Computed values

[HSE06] LiCdInO3 (space group #44): theoretical band gap = 2.26 eV
[HSE06] chromium(VI) oxide (space group #40): theoretical band gap = 3.41 eV; vs experimental value: optical gap 2.0 eV (crystalline)
[HSE06] KI3Cl2 (space group #63): theoretical band gap = 2.24 eV
[r2SCAN+rVV10] GeAs2Te4 (space group R-3m): theoretical band gap = 0.25 eV
[HSE06] Rb3PSe4 (space group I-43m): theoretical band gap = 2.86 eV
[vdW-DF] sodium yttrium fluoride (11-20) surface (space group #166), 7.7 Å slab: theoretical band gap = 6.18 eV
[HSE06] CuInSi2As4 (space group #82): theoretical band gap = 1.37 eV
[HSE06] Li3TaS4 (space group Pmn21): theoretical band gap = 3.92 eV
[PBE+D3(BJ)] rhombohedral LaAlO3 (space group R-3c), +1% biaxial strain in the (0001) plane, other dimensions held: theoretical band gap = 3.99 eV; vs experimental value: unstrained LaAlO3 (R-3c): band gap 5.6 eV (single crystal, optical measurement)
[r2SCAN] CaNiRu (space group #74): theoretical band gap = 0.00 eV
[HSE06] CsCeIO6 (space group P312): theoretical band gap = 3.59 eV
[HSE06] KAcRh4As4 (space group #65): theoretical band gap = 0.00 eV
[PBE] Lu2Y2Pu (space group R-3m): theoretical band gap = 0.00 eV
[HSE06] CdCN2 (space group R-3m): theoretical band gap = 3.65 eV
[r2SCAN] NaMgPS4 (space group #82): theoretical band gap = 2.58 eV
[HSE06] CaNiO3 (space group #148): theoretical band gap = 2.93 eV
[DD-r2SCANH] kappa-aluminium oxide: theoretical band gap = 9.08 eV; vs experimental value: Al2O3 (phase not stated): band gap 8.8 eV (approximate)
[r2SCAN] LiAcSbH (space group #156): theoretical band gap = 1.76 eV
[HSE06] Ge(NH2)2 (space group Pbcn): theoretical band gap = 1.74 eV
[HSE06@PBE] ordered Al0.5Ga0.5N (11-20) surface (space group #156), 7.9 Å slab: theoretical band gap = 3.29 eV
[r2SCAN+rVV10] Rb3Cu3As2 (space group #166): theoretical band gap = 1.59 eV
[HSE06@PBE] Li2NbSbO6 (space group R3), on the lattice of Li2NbBiO6: theoretical band gap = 4.60 eV
[HSE06] BaMg2F6 (space group P-31m): theoretical band gap = 9.08 eV
[r2SCAN] Bi2Se2Te, sheet, +0.8% biaxial strain in its plane: theoretical band gap = 1.46 eV